Calculations on Po1 Si1 Zr1 (P4/nmm, #129) with DFT-PBEsol yield a resistivity ρ at 300 K of 24 μΩ cm.
Calculations on sodium azide (C2/m, #12) with DFT-PBEsol yield a V/N of 14 Å³/atom.
Calculations on CsBaAu4 (P6/mmm) with DFT (r2SCAN) yield a formation energy from the elements of -0.6 eV per atom.
With r2SCAN+rVV10, we obtain for F6 Pb2 Ra1 (I4/mmm, #139) a net spin moment of 0.0 Bohr magnetons per atom.
With DFT-PBEsol, we obtain for antiperovskite Sr3NSb (Pm-3m) a compression modulus of 50 GPa.
With DFT-PBE, we obtain for Bi1 I1 K2 O6 (Fm-3m, #225) a net spin moment of 0.0 Bohr magnetons per atom.
With DFT-PBEsol, we obtain for lanthanum lutetium oxide (P2_1/m, #11) (under biaxial strain of -1% in the (001) plane) a longest O bond length in the first coordination shell of 2.453 angstrom and a lattice strain perpendicular to the (001) planes of 1.287 %.
With DFT (r2SCAN), we obtain for Ag2RuNbO6 (R-3) a theoretical band gap Eg of 0.7 eV.
Calculations on zinc-blende mercury(II) telluride with DFT-PBEsol yield a VRH Poisson's ratio of 0.354, a polycrystalline longitudinal elastic wave velocity vl of 2.787 km/s, a transverse acoustic velocity vT in polycrystalline form of 1.325 km/s and a Debye characteristic temperature from elastic data of 136.0 K. Experiment gives it a Poisson's ratio of 0.344 (isotropic average of measured elastic constants), a longitudinal speed of sound of 2.76 km/s (298 K) and a Debye temperature of 141 K (from elastic constants, from ultrasonic elastic constants).
With DFT (r2SCAN), we obtain for the Co1 La1 Si2(061) surface (Cmcm, #63) a vacuum work function of 3.5 eV.
With DFT-PBEsol, we obtain for N2 Ti1 Zr1 (P-6m2, #187) a V/N of 11 Å³/atom.
Calculations on 4H-PbI2 (P63mc) with hybrid DFT (HSE06) yield a theoretical band gap Eg of 2.9 eV. Measurements on PbI2 (P63mc) find a band gap of 2.46 eV (nanostructure, 6 nm, band-edge photoluminescence peak wavelength).
Calculations on Cu1 Na1 Te1 (Pnma, #62) with DFT (r2SCAN) yield a V/N of 22 Å³/atom. In the lab, Cu1 Na1 Te1 (P4/nmm) shows a volume of 22.73 Å³/atom (diffraction).
Calculations on BN (F-43m) (+3% biaxial strain in the (001) plane, other dimensions held) with PBE+D3 yield a theoretical band gap Eg of 3.9 eV. Experimentally, unstrained BN (zinc blende, F-43m) has a band gap of 6.2 eV (soft x-ray emission spectroscopy).
With r2SCAN linear response, Monte Carlo, we obtain for Co1 Cu1 Lu1 O5 Sr1 (P4mm, #99) a T_N (linear response) of 548 K.
Calculations on rock-salt caesium hydride with DFT (LDA) yield a compression modulus of 12 GPa. Measurements on it find a bulk modulus of 7.6 GPa (X-ray diffraction).
Calculations on eitelite Na2Mg(CO3)2 with DFT (r2SCAN) yield a K0 of 76 GPa, a shear elastic modulus of 41 GPa and a modulus of elasticity in tension of 105 GPa. As measured, it has a bulk modulus of 68.6 GPa (single crystal, synchrotron single-crystal XRD in a diamond-anvil cell).
Calculations on Fe3 La4 O12 (P-1, #2) with r2SCAN+U yield a maximum atomic magnetic moment μ_max of 3.53 Bohr magnetons, a μ0M of 0.59 T and an energy advantage of parallel spin alignment over the best alternative arrangement of 5 meV per magnetic atom.
With EAM (force field), we obtain for Al7 Ni1 (C2/m, #12) (under biaxial strain of -0.75% in the (001) plane) an energy difference ΔE with respect to the unstrained lattice of 0.739 meV atom⁻¹ and a mean in-plane stress σ∥ (positive = tensile) of -1.045 GPa.
With PBEsol, Reuss's bound at 300 K, we obtain for LiPrHoAl (F-43m) a bulk modulus in the Reuss approximation at 300 K calculated with the PBEsol functional of 46 GPa.
Calculations on ScCoSi2 (P63/mmc) with DFT (r2SCAN) yield a net spin moment of 0.0 Bohr magnetons per atom.
Calculations on BaMnSbF (P4/nmm) with r2SCAN+rVV10 yield a theoretical lowest direct bandgap of 1.11 eV.
Calculations on K1 P1 S1 Zn2 (I4mm, #107) (gap: G0W0, wavelength: 589, thickness: 500) with DFT (r2SCAN) yield a theoretical Kane parameter Ep for the transition across the lowest direct bandgap of 1.70 eV.
With r2SCAN+rVV10, we obtain for K2 Nb1 P2 Rh1 (Ibam, #72) a net spin moment of 0.0 Bohr magnetons per atom.
With DFT (r2SCAN), we obtain for KSCN (Ima2) a net spin moment of 0.0 Bohr magnetons per atom.
Calculations on rock-salt lithium iodide with DFT-PBEsol yield a unit-cell edge length a of 5.902 angstrom, a density ρ of 4.323 g/cc, an average nearest-neighbor distance ⟨dNN⟩ of 2.951 angstrom and a minimum distance from Li to any other atom of 2.951 angstrom. In experiments on LiI (Fm-3m), a = 6.05 Å (rock-salt) and the density is 4.06 g/cm³ (298 K).
Calculations on Al1 H1 Si1 Sr1 (P3m1, #156) (under biaxial strain of -0.75% in the (0001) plane) with DFT-PBEsol yield a compression modulus of 58 GPa.
With DFT-PBEsol, we obtain for In9 K1 Ni2 (P6/mmm, #191) a net spin moment of 0.0 Bohr magnetons per atom.
Calculations on B2 Nd1 Ru2 (Fddd, #70) (spin polarisation off) with DFT-PBE yield a density ρ of 8.18 g/cc and a DOS(EF) of 0.44 per eV per atom.
Calculations on BaCu2S2 (C2/m) with DFT (r2SCAN) yield a density ρ of 4.15 g/cc and an energy of cohesion of 4.24 eV per atom.
Calculations on Al1 Sc1 Te1 (P4/nmm, #129) with DFT-PBEsol yield a V/N of 22 Å³/atom.
With DFT (r2SCAN), we obtain for NbRu3B (Pm-3m) (no spin) a V/N of 13 Å³/atom.